ilmenite TiSnO3 / r2SCAN+rVV10 / shear modulus: 30.0 GPa / Young's modulus: 73.3 GPa / Poisson ratio: 0.22 / density: 4.69 g/cm³ / hydrostatic bulk modulus: 24.7 GPa / universal anisotropy index: 6.2 [lab value: bulk modulus 23 GPa (synchrotron powder diffraction in a diamond anvil cell to 19 GPa)]
Cs2K2Mg3F10 (I4/mmm) / DFT (r2SCAN) / shear modulus: 29 GPa / Young's modulus: 73 GPa
HgBiAs (Cmcm) / r2SCAN+rVV10 / shear modulus: 14.8 GPa / Young's modulus: 39.9 GPa / Poisson ratio: 0.34 / density: 10.1 g/cm³ / hydrostatic bulk modulus: 41.6 GPa / universal anisotropy index: 7.3
Zr3TiAs2P2 (P3m1) / DFT (r2SCAN) / shear modulus: 83.1 GPa / Young's modulus: 207 GPa / Poisson ratio: 0.24 / density: 5.93 g/cm³ / hydrostatic bulk modulus: 134 GPa / universal anisotropy index: 0.56
CuCoSe4 (P21/c) / DFT (r2SCAN) / shear modulus: 43.6 GPa / Young's modulus: 111 GPa / Poisson ratio: 0.28 / density: 6.77 g/cm³ / hydrostatic bulk modulus: 82.1 GPa / universal anisotropy index: 0.10
ScFe4Ru (F-43m) / DFT (r2SCAN) / shear modulus: 88.5 GPa / Young's modulus: 227 GPa / Poisson ratio: 0.28 / density: 7.50 g/cm³ / hydrostatic bulk modulus: 174 GPa / universal anisotropy index: 0.01
La4PtN2Te2 (C2/m) / r2SCAN+rVV10 / shear modulus: 28.7 GPa / Young's modulus: 74.2 GPa / Poisson ratio: 0.29 / density: 7.20 g/cm³ / hydrostatic bulk modulus: 59.0 GPa / universal anisotropy index: 0.19
La4PtAl12 (Im-3m) / DFT (r2SCAN) / shear modulus: 62.3 GPa / Young's modulus: 148 GPa / Poisson ratio: 0.19 / density: 5.03 g/cm³ / hydrostatic bulk modulus: 78.6 GPa / universal anisotropy index: 0.03